Simulation summary

Formula, Space group, Case, expt., Functional, Remark, Result
Np(PO4)F, C2/m, -, -, r²SCAN, -, density of states effective mass for electrons 19 m_0; effective conduction band density of states (300 K) 2.1e+21 cm⁻³; splitting between the lowest CB and the next like-spin CB 0.00 eV; m_h* 15 m_0; m_h* (DOS) 14 m_0; effective density of states in the valence band at 300 K 1.3e+21 cm⁻³
NaZr2VF11, C2/m, -, -, r2SCAN+U, -, V_zz at the Na nucleus 1.77 ×10²¹ V/m²; EFG asymmetry parameter η at the Na site 0.22; Na NQCC (absolute value) 4.46 MHz; highest zero-field quadrupole resonance frequency of the Na nuclei 2.25 MHz; V_zz at the Zr nucleus 6.57 ×10²¹ V/m²; EFG asymmetry parameter η at the Zr site 0.87
La5PdSn2, Pbam, -, -, r²SCAN, -, La 5d electron count per atom (filled states) 2.1; DOS-weighted average of E − E_F over occupied La 5d states -1.46 eV; La 4f electron count per atom (filled states) 0.1; DOS-weighted average of E − E_F over occupied La 4f states -1.33 eV; Pd 4d electron count per atom (filled states) 9.1; DOS-weighted average of E − E_F over occupied Pd 4d states -3.59 eV
maricite-type sodium iron phosphate, -, -, -, r2SCAN+U, -, root-mean-square displacement of Na along one axis at 298 K 0.113 angstrom; root-mean-square displacement of Fe along one axis at 298 K 0.081 angstrom; root-mean-square displacement of P along one axis at 298 K 0.069 angstrom; root-mean-square displacement of O along one axis at 298 K 0.090 angstrom
C14H16FN5O3, P-1, -, -, r2SCAN+rVV10, -, hull distance 309 meV per atom; atomisation energy per atom 4.77 eV per atom; ρ 1.59 g cm⁻³
LiAgB2S4, I-4, -, -, HSE, -, lattice parameter a 5.415 angstrom; unit-cell edge length c 8.428 angstrom; ρ 3.557 g cm⁻³; mean distance to the closest neighbouring atom 2.077 angstrom
LiSnI3, Cmc2_1, -, -, r2SCAN+rVV10, -, exfoliation energy per unit area 10.9 meV/Å^2; exfoliation energy 36 meV per atom; monolayer ionization energy 6.04 eV
Ca8Mg7Ge9O32, P1, "neutral germanium vacancy, Ge-rich", -, r²SCAN, -, formation energy -0.83 eV
amorphous Ge0.34Sb0.34Te0.32, -, -, -, r2SCAN+rVV10, a learned potential made the glass, harmonic specific heat at 500 K 0.230 J/(g K); harmonic specific heat at 600 K 0.231 J/(g K)
Al4SnO8, C2/m, -, -, GGA-PBEsol, -, "min. optical phonon freq. at Γ (imag. as negative) 140.0 1/cm; orientationally averaged electronic relative permittivity ε_r,∞ 3.308; directionally averaged long-wavelength refractive index 1.819"
cobalt hydroxychloride, C2/m, at 300 K, -, r2SCAN+U, -, lattice heat conductivity 4.4 W/(m K); κ_L (isotopically pure) 4.4 W/(m K); lattice thermal conductivity at a grain size of 100 nm 3.3 W/(m K); lattice heat diffusivity 1.8 mm²/s; C_V 2.47 MJ/(m³ K)
NbIrIn, P-62m, -, -, GGA-PBEsol, -, average volume per atom 16.9 Å³ per atom
Sr2FeRh2, C2/c, -, -, r²SCAN, -, Fe 3d electron count per atom (filled states) 6.4; DOS-weighted average of E − E_F over occupied Fe 3d states -3.68 eV; Rh 4d electron count per atom (filled states) 8.8; DOS-weighted average of E − E_F over occupied Rh 4d states -2.12 eV
Nb (110)/HfS2 (0001) stack, -, -, -, r2SCAN+rVV10, -, smallest cross-interface atomic separation 2.39 angstrom; dipole-induced potential shift at the interface -0.490 eV
Ca2AcSbO6, Pc, -, -, r²SCAN, -, hull distance 0.0 meV per atom; atomisation energy per atom 5.64 eV per atom; ρ 6.22 g cm⁻³; formation enthalpy with spin-orbit coupling -2.904 eV per atom
Cs6TeSe5, P31m, -, -, mBJ, -, harmonic average of the effective mass of holes over crystal directions 2.259 m_0; optical transition energy (median) 7.075 eV
Zr5NbPd4, P4/mmm, -, -, r²SCAN, -, ρ 8.55 g cm⁻³
Sr2CaWO6, P2_1/c, -, "band gap = 3.51 eV (double perovskite, powder, optical gap quoted from earlier work)", HSE, -, calculated bandgap 4.65 eV
Sr2IrPtN, P4/mmm, -, -, r²SCAN, -, interband ε_2 at 0.5 eV 15; interband ε_2 at 0.75 eV 22; interband ε_2 at 1 eV 22; interband ε_2 at 1.25 eV 21; interband ε_2 at 1.5 eV 16; interband ε_2 at 2 eV 12
yellow indium(I) chloride, -, -, a = 12.37 Å (cubic), B3LYP, it relaxed far from the starting structure, lattice parameter a 13.293 angstrom
KHSe, R3m, -, -, GGA-PBEsol, -, average volume per atom 24.6 Å³ per atom
calcium zirconate, R3c, -, -, G0W0 with spin-orbit coupling, -, calculated bandgap 6.70 eV
AgGa5Se8, P-42m, -, -, "the study of doping limits (r2SCAN+rVV10, against HSE06's band edges)", -, depth of the n-type pinning level below the bottom of the conduction band 0.48 eV; p-type pinning energy relative to the VBM 0.02 eV
MgRh5, P-62m, -, -, GGA-PBEsol, -, min. optical phonon freq. at Γ (imag. as negative) 135.0 1/cm; phonon contribution to the basal-plane electrical resistivity at 300 K 33.04 μΩ-cm; c-axis ρ_e-ph at 300 K 26.27 μΩ-cm; electron-phonon coupling parameter 0.246; electronic mean free path ℓ at 300 K 4.953 nm
Cs2Gd2Bi2S, I4/mmm, -, -, r2SCAN+rVV10, -, ρλ figure of merit along the worst transport axis 314 ×10⁻¹⁶ Ω m²; spin polarisation of the current 90 %
AgBiP2Se6, R-3, -, "band gap = 1.6 eV (an indirect gap, at 20 K, by optical transmission, on a thin flake)", GGA-PBE, -, calculated bandgap 1.29 eV
strontium metaniobate, P2_1/c, hydrogen interstitial defect, -, DD-RSH-CAM, further charges may be stable, (1+/0) level relative to the valence band maximum 4.83 eV; (1+/0) level's depth below the conduction band minimum 0.79 eV
Al0.3125Ga0.6875As/Al0.1875Ga0.8125As on GaP0.5625Sb0.4375(001), -, -, -, HSE06+SOC, -, conduction band offset E_c(Al0.1875Ga0.8125As) − E_c(Al0.3125Ga0.6875As) -0.106 eV; valence band offset E_v(Al0.3125Ga0.6875As) − E_v(Al0.1875Ga0.8125As) -0.0742 eV; calculated band gap of Al0.3125Ga0.6875As 1.53 eV; calculated band gap of Al0.1875Ga0.8125As 1.35 eV
Cu2S (101)/Sr2ZnN2 (001) interface, -, -, -, r2SCAN+rVV10 with HSE06 band edges, -, valence band offset E_v(Cu2S) − E_v(Sr2ZnN2) -1.13 eV; conduction band offset E_c(Cu2S) − E_c(Sr2ZnN2) -1.44 eV
Fe3Al, I4/mmm, -, Fe3Al (Fm-3m): density = 6.7 g/cm³, r²SCAN, -, ρ 6.66 g cm⁻³
LiVCoAl, F-43m, -2.4% biaxial strain in the (001) plane, -, PET-OMat-S (machine-learned potential), -, min. optical phonon freq. at Γ (imag. as negative) 233.1 1/cm
Mn2FeGe3(010) surface, Cmmm, "top layer a half layer of FeGe, then Ge", -, r²SCAN, -, surface energy σ 1.43 J m-2